Calculated properties

Y3Ca in No. 187 by r²SCAN => in-plane ρλ product 31.03 10⁻¹⁶ Ω m², bulk resistivity × MFP, c direction 74.04 10⁻¹⁶ Ω m²
Co8TiY3 in No. 160, under 5 GPa pressure by PBEsol+DMFT => maximum long-time d-shell magnetic moment in the paramagnetic phase 0.340 μ_B, largest instantaneous d-shell magnetic moment 1.649 μ_B, quasiparticle mass enhancement 1.556
Sn6Co4Tm in No. 121 by r²SCAN => energy cost of the most favourable interchange of two atoms of different species 1.42 eV
ordered Rb2CuSb0.5P0.5 in No. 38 by r2SCAN+rVV10 shifted to the HSE06 gap => RI (long-wavelength limit) 2.46, ε∞ 6.03, index of refraction at 589 nm 2.91, Δn (long-wavelength limit) 0.328, birefringence value (Δn) at λ = 589 nm 0.555, direct absorption edge (α = 1 μm⁻¹) 2.35 eV
strontium metaniobate in No. 162, Nb 3d5/2 by HSE06 => binding energy EB (E_VBM = 0) 202.91 eV
ordered Cu3Ga0.5Al0.5 in No. 187 by r²SCAN => bulk elastic modulus 150 GPa
Co3Ag3Cu in R3m, Au substituting for Ag (site 2 of 3), 16.7% Au by PBEsol => density of states within about 0.4 eV of the Fermi energy 0.796 states/eV per atom, spin polarization near EF -61.99 %, net spin magnetization integrated over the cell 10.12 μ_B, largest atomic spin magnetic moment 1.770 μ_B
plattnerite (plumbic oxide) by PET-MAD (a learned potential that was trained on r2SCAN), at its own relaxed structure and not DFT's => E_form -0.97 eV/atom [observed: formation enthalpy -274.5 kJ/mol (PbO2-I, powder, 298 K, reaction calorimetry)]
ditantalum pentoxide in No. 12, O 1s by HSE06 => binding energy EB (E_VBM = 0) 526.98 eV
Pb2NaYS4 in No. 10 by LDA => calculated E_gap 1.06 eV
ZnAu3Sc4 in No. 123 by r²SCAN => density of states within about 0.2 eV of the Fermi energy 0.606 states/eV per atom
cuprostibite (dicopper antimonide) by SevenNet-l3i5 (machine-learned potential) => E_form 0.01 eV/atom [observed: formation enthalpy -12 kJ/mol (thermochemical compilation)]
kesterite SnBeCu2Se4, F substitutional on Se, in the growth limit that most favours this defect by r2SCAN with HSE06 band edges => defect formation energy of the -1 charge state for EF at the valence band edge 2.38 eV
Mn3Al2Si3O12 in Ia-3d by optB88-vdW (remark: in its own antiferromagnetic order) => magnetization M 0.00 Bohr magnetons per atom
AlN(0001)/ScGa interface by r2SCAN with HSE06 band edges (remark: this method failed its lab check) => n-SBH 2.57 eV, p-SBH 3.04 eV
orthorhombic perovskite calcium zirconium sulfide, Ca antisite on the Zr site by r2SCAN with HSE06 band edges (remark: further charges may be stable) => unpaired electron number in the q = 0 state 0.00, unpaired electron number in the q = -1 state 1, unpaired electron number in the q = -2 state 0.00
Ti2GdTlO6 in No. 26 by r²SCAN => density ρ 7.59 g/cc, formation energy ΔEcp relative to the most competing phases 69 meV per atom, atomisation energy per atom 6.28 eV/atom
InBa2O3F in No. 129 by r2SCAN+rVV10 => bulk elastic modulus 95 GPa
Be2GeSiAs4 in I-4, Li on Be's site, site 2c at 0 0.5 0.25, in the growth that favours it most by r2SCAN with HSE06 band edges => formation energy with the Fermi level at midgap 0.72 eV
GdCsTe2 in No. 166 by r2SCAN+rVV10 => magnetization M 0.00 Bohr magnetons per atom
CsH2 in C2/m by r²SCAN => Vzz at the Cs nucleus 3.39 ×10²¹ V/m², electric field gradient asymmetry η at the cesium nucleus 0.00, magnitude of the Cs quadrupole coupling constant 0.281 MHz, maximum cesium nuclear quadrupole resonance (NQR) frequency 0.060 MHz
BaAs2P in C2/m by HSE06 + spin-orbit coupling => Seebeck coefficient S of the undoped material in its most conductive direction at 600 K -105 uV/K, Seebeck coefficient S of the undoped material in its most conductive direction at 900 K -148 uV/K, thermoelectric power of the undoped crystal along its second-best conducting axis at 600 K -448 uV/K, thermoelectric power of the undoped crystal along its second-best conducting axis at 900 K -326 uV/K, Seebeck coefficient S of the undoped material at 600 K along the principal axis of lowest conductivity 83 uV/K, Seebeck coefficient S of the undoped material at 900 K along the principal axis of lowest conductivity -48 uV/K
InLaBa3S6 in No. 167 by r2SCAN+rVV10 shifted to the HSE06 gap => direct absorption edge (α = 1 μm⁻¹) 3.51 eV, calculated absorption threshold measured from the band-gap energy 0.18 eV, direct absorption edge (α = 10 μm⁻¹) 3.79 eV, 589 nm absorption coefficient due to k-conserving transitions 0.00 per μm, ideal solar cell efficiency η (thickness L = 0.5 μm, direct absorption) 1.3 %
ordered Cd0.25Zn0.75Te in No. 160 by r²SCAN => mean atomic volume 30.2 Å^3/atom